Simulation summary

Li2Te [F-43m] | DFT-HSE06 | calculated band gap 2.95 eV
MgPdF4 [I-4] | DFT-r2SCAN | density 4.23 g/cm³ | energy above competing phases 168 meV/atom | cohesive energy 4.01 eV/atom
B3AsSe3S3 [Pa-3] | DFT-r2SCAN | volume 27.4 Å³ per atom
CrFe2Si [Fm-3m] | DFT-PBE | net moment 0.00 μB per atom [measured: saturation moment per atom = 0.525 μB (polycrystal, 5 K, SQUID magnetometry)]
Ti2CGe MAX phase [P63/mmc] | DFT (LDA) | volume 12.7 Å³ per atom
CaCl2-type calcium bromide [Pnnm] | TPSS | hole mass (harmonic mean over directions) 2.128 m_e
Ni10LaCa [P6/mmm], double counting: fixed, kelvin: 600 | PBEsol+DMFT at 600 K with a fixed double counting, paramagnetic | paramagnet's gap by DMFT 0.0 eV | mass enhancement by DMFT 2.0 | electronic heat capacity coefficient γ by DMFT, per formula unit 93.4 mJ/(mol K²) | paramagnet's largest lasting local moment along one axis by DMFT 0.3 μB | largest instantaneous local moment along one axis by DMFT 1.02 μB
AgMgScI6 [R3] | r2SCAN+rVV10 (remark: or more) | electron mass in the heaviest direction 50 mₑ
SnIr3Li4C [P63] | DFT-r2SCAN | energy of formation -0.18 eV per atom
HgLaTe [P4/nmm] | DFT-r2SCAN | net moment 0.00 μB per atom
AlWHfC [P-6m2] | DFT-PBEsol | resistivity at 300 K 60.7 μΩ cm
TlLi2Sb [Fm-3m] | DFT-r2SCAN (remark: without LO-TO splitting) | top optical phonon 224 cm⁻¹
MgRhH [Pmma] | DFT-r2SCAN | energy of formation -0.46 eV per atom
Ti3N2 [Immm] | phonons alone in r2SCAN, at 300 K | mean free path of electrons at 300 K in r2SCAN 5.1 nm
rutile stannic oxide | DFT-PBEsol | hole mass (harmonic mean over directions) 1.397 m_e | shear modulus (Hill average) 88.22 GPa | Young's modulus (Hill average) 229.6 GPa | elastic constant C11 230.4 GPa | elastic constant C12 162.9 GPa [measured: shear modulus = 98 GPa (polycrystal, ultrasonic), Young's modulus = 236 GPa (298 K), C11 = 261.7 GPa (cassiterite (rutile structure), 298 K), C12 = 177.2 GPa (single crystal)]
ScYbS2 [R-3m] | DFT-r2SCAN | density 6.08 g/cm³ | cohesive energy 5.28 eV/atom | states at Fermi level 0.44 per eV per atom